Hf4AlSiC2 [P-6m2, hexagonal] by PBEsol (remark: without LO-TO splitting) => ω_max(Γ) 603 cm^-1
CaBiN [Pmmn, orthorhombic] by PBEsol (remark: without LO-TO splitting) => ω_max(Γ) 509 cm^-1
Rb2CaCd2O4 [C2/m] by r2SCAN (remark: without LO-TO splitting) => ω_max(Γ) 506 cm^-1
Pb2Mg2SSe3 [P4mm] by BEEF-vdW (remark: without LO-TO splitting) => ω_max(Γ) 271 cm^-1
MgZn4Se3Te2 [R3m, rhombohedral], +2% biaxial (0001) strain at constant perpendicular cell length by PBEsol (remark: without LO-TO splitting) => ω_max(Γ) 294 cm^-1
Ti2Cu3Al [Cmmm, orthorhombic] by r2SCAN (remark: without LO-TO splitting) => ω_max(Γ) 326 cm^-1
D022 tantalum trialuminide, shear strain of +1.5% between the [100] and [001] directions by PET-OMAD-S (machine-learned potential) (remark: without LO-TO splitting) => ω_max(Γ) 342 cm^-1
Ba3Bi2O6 [I4/mmm, tetragonal] by r2SCAN (remark: without LO-TO splitting) => ω_max(Γ) 571 cm^-1
KNa2ZnH5 [Immm] by r2SCAN (remark: without LO-TO splitting) => ω_max(Γ) 1263 cm^-1
AuGeAs2 [C2/m], -0.75% biaxial strain in the (010) plane by PBEsol (remark: without LO-TO splitting) => ω_max(Γ) 223 cm^-1
Pd2CuSn [P4/mmm, tetragonal], at p = 6 GPa by optB88-vdW (remark: without LO-TO splitting) => ω_max(Γ) 202 cm^-1
Ru2CoAl4 [R-3m] by PBEsol (remark: without LO-TO splitting) => ω_max(Γ) 351 cm^-1
RbInO2 [R-3m, rhombohedral] by MACE-MPA-0 (machine-learned potential) (remark: without LO-TO splitting) => ω_max(Γ) 425 cm^-1
Co3Mo2Al [P4/mmm, tetragonal] by PBEsol (remark: without LO-TO splitting) => ω_max(Γ) 362 cm^-1
Co2Si-type dinickel germanide by r2SCAN (remark: without LO-TO splitting) => ω_max(Γ) 294 cm^-1
BiScS2 [R-3m, rhombohedral] by r2SCAN (remark: has imaginary modes; without LO-TO splitting) => ω_max(Γ) 344 cm^-1
Zr2Cu2GeSiSb2 [P-4m2, tetragonal] by PBEsol (remark: without LO-TO splitting) => ω_max(Γ) 292 cm^-1
In2B2N3Sb [Imm2] by PET-OMat-S (machine-learned potential) (remark: without LO-TO splitting) => ω_max(Γ) 1629 cm^-1
dilithium peroxide (LiO) [P-6m2, hexagonal], at p = 12 GPa by PBEsol (remark: without LO-TO splitting) => ω_max(Γ) 867 cm^-1 [experimental value: LiO (P63/mmc) at ambient pressure: highest zone-centre phonon 790 cm⁻¹ (powder, Raman)]
strontium lutetium oxide (SrLu2O4) [Cmcm, orthorhombic] by r2SCAN (remark: without LO-TO splitting) => ω_max(Γ) 621 cm^-1
V3MoSi2 [Cmmm, orthorhombic] by r2SCAN (remark: without LO-TO splitting) => ω_max(Γ) 395 cm^-1
Ta2CrAg [P4/mmm] by MACE-MPA-0 (machine-learned potential) (remark: doubtful: it relaxed to a cell whose proportions differ from the given one's by over 8%; without LO-TO splitting) => ω_max(Γ) 176 cm^-1
CmCo2 [Fd-3m, cubic], lattice adopted from CmPt2 by PBEsol (remark: without LO-TO splitting) => ω_max(Γ) 138 cm^-1
SrGeO4H2 [I-42d, tetragonal] by r2SCAN (remark: has imaginary modes; without LO-TO splitting) => ω_max(Γ) 1415 cm^-1
Li2YRhO4 [P2/m, monoclinic] by SevenNet-l3i5 (machine-learned potential) (remark: without LO-TO splitting) => ω_max(Γ) 515 cm^-1
Zr2Se [Pnnm, orthorhombic] by r2SCAN (remark: without LO-TO splitting) => ω_max(Γ) 249 cm^-1
V4CrFe [P4/mmm], +1% biaxial strain in the (001) plane by HSE06 (remark: without LO-TO splitting) => ω_max(Γ) 369 cm^-1
LiLuPdSn [F-43m], on the lattice of LiLuNiSn by SG4 (remark: without LO-TO splitting) => ω_max(Γ) 391 cm^-1
BaRhSi3 [I4mm] by SevenNet-0 (machine-learned potential) (remark: without LO-TO splitting) => ω_max(Γ) 310 cm^-1
NiCu2Mn2O6 [R3, rhombohedral] by PET-OMat-S+D3(BJ) (machine-learned potential) (remark: without LO-TO splitting) => ω_max(Γ) 496 cm^-1
KInGe2O6 [C2/c, monoclinic] by r2SCAN (remark: without LO-TO splitting) => ω_max(Γ) 877 cm^-1
CrVO4-type titanium(III) orthophosphate [Cmcm, orthorhombic] by r2SCAN+U (remark: without LO-TO splitting) => ω_max(Γ) 1136 cm^-1 [experimental value: highest zone-centre phonon 1138 cm⁻¹ (single crystal, 295 K, Raman scattering)]